Simulation summary

Calculations on Hf11Ga10 (I4/mmm) with r2SCAN meta-GGA yield a V/N of 18.5 Å³ per atom. Experiment gives it a volume of 18.54 Å³/atom (diffraction).
Calculations on Pt3PdCo4 (#187) with EAM (force field) yield a V/N of 12.8 Å³ per atom.
With HSE06 hybrid DFT, we obtain for ScY2MgN (#123) a V/N of 21.5 Å³ per atom.
With r2SCAN meta-GGA, we obtain for ZrMgN2 (#141) ((001) biaxial strain, ε = -2%) a V/N of 11.2 Å³ per atom.
With PET-MAD-S 1.6 (machine-learned potential), we obtain for HP3-SiS2 a V/N of 22.4 Å³ per atom. In experiments on SiS2 (I-42d), the volume is 21.34 Å³/atom (diffraction).
Calculations on ordered In0.5Al0.5As0.25P0.75 (#156) with PET-OMAD-S (machine-learned potential) yield a V/N of 23.4 Å³ per atom.
With r2SCAN meta-GGA, we obtain for Ga5Ni2Pt2Ru (#99) a V/N of 13.4 Å³ per atom.
With WC, we obtain for Ti2Pt2GeSi (R3m) a V/N of 17.1 Å³ per atom.
Calculations on CuNbO3 (C2/m) (-1.5% biaxial strain in the (100) plane) with PET-MAD-S 1.6 (machine-learned potential) yield a V/N of 13.3 Å³ per atom. Experimentally, unstrained CuNbO3 (C2/m) has a volume of 13.54 Å³/atom (diffraction).
Calculations on BiZr2Se6 (C2/m) with r2SCAN+rVV10 yield a V/N of 26.9 Å³ per atom.
Calculations on In4Cu4Pb3Mg3 (#12) (C2/m-type order, 75% pairs of dissimilar atoms) with PET-OMAD-S (machine-learned potential) yield a V/N of 20.7 Å³ per atom.
Calculations on Sn5PbTe6 (P-31m) with DFT-LDA yield a V/N of 31.4 Å³ per atom.